Q: What does evGW0 give for Li2GeO3 (Cc)?
A: The calculated bandgap energy is 6.99 eV.
In experiments on Li2GeO3 (phase not stated), the optical gap is 6.0 eV (approximate value, photoluminescence).

Q: What does DFT-HSE06 give for Nd3AgSiSe7 (P63) (remark: 4f levels left out)?
A: The calculated bandgap energy is 2.16 eV.

Task: estimate the r²SCAN+U result for Ta2SrO6 (P4/mmm).
Answer: calculated bandgap energy 2.66 eV
Measurements on Ta2SrO6 (orthorhombic, Pnma) find a band gap of 4.4 eV.

Q: What does DFT-HSE06 give for CeGeO4 (I41/amd)?
A: The calculated bandgap energy is 3.37 eV.

Q: What does DFT-HSE06 give for KTaN2 (R-3m)?
A: The calculated bandgap energy is 2.06 eV.
As measured, KTaN2 (Pbca) has a band gap of 2.5 eV (powder, diffuse reflectance).

Q: What does DFT-HSE06 give for Sc3PS2Br2 (Immm)?
A: The calculated bandgap energy is 1.36 eV.

Q: What does DFT-HSE06 give for Li2SiN2 (I4/mmm)?
A: The calculated bandgap energy is 1.84 eV.

Q: What does HSE06+D3 give for MoSeS (P63mc)?
A: The calculated bandgap energy is 1.10 eV.
Experiment gives MoSeS (P3m1) an optical gap of 1.68 eV (film, 1 layer, photoluminescence).

Task: estimate the DFT-HSE06 result for HgICl (Pmc21).
Answer: calculated bandgap energy 2.25 eV

Task: estimate the DD-RSH-CAM with spin-orbit coupling result for PbCN2 (C2/m).
Answer: calculated bandgap energy 2.53 eV

Q: What does DFT-HSE06 give for Na2Se (Pnma)?
A: The calculated bandgap energy is 2.66 eV.

Q: What does DFT-r2SCAN give for YPd2In (Fm-3m)?
A: The calculated bandgap energy is 0.00 eV.

Q: What does DFT-HSE06 give for BiBa3As (R-3)?
A: The calculated bandgap energy is 1.04 eV.

Task: estimate the HSE06@PBE result for the (001) surface of LiInO2 (I41/amd) (7.0 Å film).
Answer: calculated bandgap energy 2.32 eV
Measurements on LiInO2 (I41/amd) find an optical gap of 4.0 eV (from a Tauc plot, at an unstated temperature, by diffuse reflectance, on a powder).

Q: What does DFT-PBE give for IrLuH3 (Pm-3m)?
A: The calculated bandgap energy is 0.00 eV.

Q: What does DFT-r2SCAN give for NbMg2Na3O6 (C2/m)?
A: The calculated bandgap energy is 4.25 eV.

Task: estimate the DFT-HSE06 result for K3Si2F11 (C2/m).
Answer: calculated bandgap energy 10.01 eV

Q: What does SCAN give for AlCuRu (F-43m)?
A: The calculated bandgap energy is 0.00 eV.

Q: What does DFT-HSE06 give for InCs3P2 (C2/m)?
A: The calculated bandgap energy is 1.40 eV.

Q: What does HSE06@PBE give for Al2BAs3 (I-4m2)?
A: The calculated bandgap energy is 1.50 eV.

Task: estimate the r²SCAN+rVV10 result for Sr(OH)2·H2O (Cm).
Answer: calculated bandgap energy 5.06 eV

Task: estimate the DFT-HSE06 result for HgPdF6 (R-3).
Answer: calculated bandgap energy 3.62 eV

Q: What does DFT-r2SCAN give for CdAg (Fd-3m)?
A: The calculated bandgap energy is 0.00 eV.
As measured, CdAg (Pm-3m) has a band gap of 0 eV (metallic, no gap).

Q: What does DFT-HSE06 give for HgB2S4 (Ama2)?
A: The calculated bandgap energy is 1.44 eV.